IrPtNi4Si6 in Pmm2
functional: HSEsol
calculated energy gap: 0.00 eV

SrCa2Ni9 in R-3m, #166
functional: r2SCAN
calculated energy gap: 0.00 eV

ordered Ga0.25Al0.75N in P-43m, #215, at 5 GPa
functional: HSE06
calculated energy gap: 4.68 eV
measured: Ga0.25Al0.75N (alloy, wurtzite, P63mc): band gap 5.25 eV (film, 300 K, deep-UV photoluminescence)

TiHf2NbC4 in R3m, #160, (11-20) face, 8.0 Å film
functional: r2SCAN
calculated energy gap: 0.00 eV

NbTi5C6 in P-3m1, #164
functional: HISS
calculated energy gap: 0.00 eV

C10H16N10S2Zn in C2/c
functional: HSE06
calculated energy gap: 5.67 eV

NaAgF6 in R-3, #148, -1% uniaxial strain along [1-100]
functional: M05-2X
calculated energy gap: 7.26 eV

GaPSe4 in C2/c, #15
functional: HSE06
calculated energy gap: 2.07 eV

ZnGa2SnN4 in Pmm2
functional: HSE06
calculated energy gap: 1.10 eV

ScHf2N2 in Immm, #71
functional: r2SCAN
calculated energy gap: 0.00 eV

SrZrO3 in Pnma
functional: HSE06+D3
calculated energy gap: 5.42 eV

ZnSnCl6 in R-3, #148, -1.5% biaxial strain in the (0001) plane
functional: TASK
calculated energy gap: 3.10 eV

AlRuAs in P4/nmm
functional: HSEsol
calculated energy gap: 0.00 eV

Sr2Pb2DyCu3O8 in P4/mmm, #123
functional: HSE06
remark: 4f levels left out
calculated energy gap: 2.21 eV

PdNi2In in I-4m2, #119
functional: LDA
calculated energy gap: 0.00 eV

YSi2NbO8 in I-4, #82
functional: vdW-DF-C09
calculated energy gap: 2.62 eV

K2PbCr2O8 in R-3m, #166
functional: GW (G₀W₀@r2SCAN)
calculated energy gap: 4.54 eV

Tl2MnBr4 in P21/m, #11
functional: HSE06
calculated energy gap: 4.10 eV

UPdGe in Pnma, #62
functional: r2SCAN
calculated energy gap: 0.00 eV

Zr3SSe3Te2 in P3m1
functional: r2SCAN+rVV10
calculated energy gap: 0.00 eV

ordered Si2.5Ge1.5C in R3m, #160
functional: r2SCAN
calculated energy gap: 0.00 eV

ZnGa2VO6 in C2/c, #15
functional: HSE06
calculated energy gap: 2.94 eV

Cr3Sn4Sb3O20 in Cmm2, #35
functional: HSE06
calculated energy gap: 3.19 eV

K3Nd(C2O4)3·3H2O in P-1
functional: HSE06
remark: 4f levels left out
calculated energy gap: 4.93 eV